First-principles data

AgInSi2As4 (space group I-4) by HSE06 hybrid DFT => calculated lowest direct bandgap 0.94 eV
Cs2RbNpO5 (space group P4/mmm) by r2SCAN meta-GGA => calculated lowest direct bandgap 1.36 eV
RbK3(O2)2 (space group C2) by HSE06 hybrid DFT => calculated lowest direct bandgap 4.19 eV
Ba4NBr4F (space group I222) by HSE06 hybrid DFT => calculated lowest direct bandgap 2.71 eV
K3YF6 (space group Fm-3m) by HSE06 hybrid DFT => calculated lowest direct bandgap 7.96 eV
TlGaTe2 (space group I4/mcm) by r2SCAN meta-GGA => calculated lowest direct bandgap 0.88 eV
CaBiO2Br (space group P21/m) by r²SCAN+rVV10 => calculated lowest direct bandgap 4.22 eV
KNa2VO4 (space group I-42m) by HSE06 hybrid DFT => calculated lowest direct bandgap 5.55 eV
Al3AsSe3 (space group Cm) by HSE06 hybrid DFT => calculated lowest direct bandgap 1.98 eV
Pb2WO5 (space group C2/c) by HSE06 hybrid DFT => calculated lowest direct bandgap 3.06 eV; vs observed: band gap = 3.4 eV (powder, UV/Vis reflectance edge)
glaserite-type Tl2MoO4 (space group P-3m1) by HSE06 hybrid DFT => calculated lowest direct bandgap 4.25 eV
ICl3 (space group P-1) by HSE06 hybrid DFT => calculated lowest direct bandgap 2.65 eV
RbAuSe (space group Cmcm) by HSE06 hybrid DFT => calculated lowest direct bandgap 2.98 eV
OsSi4P4 (space group P1) by HSE06 hybrid DFT => calculated lowest direct bandgap 2.58 eV
CsNaO (space group P4/nmm) by HSE06 hybrid DFT => calculated lowest direct bandgap 2.60 eV, density 4.25 g/cm^3, decomposition energy (negative if stable) 29 meV/atom
AgTaO3 (space group Pnma) by HSE06 hybrid DFT => calculated lowest direct bandgap 3.43 eV, density 9.20 g/cm^3, decomposition energy (negative if stable) 9 meV/atom; vs observed: AgTaO3 (perovskite type): density = 9.244 g/cm³ (X-ray cell volume)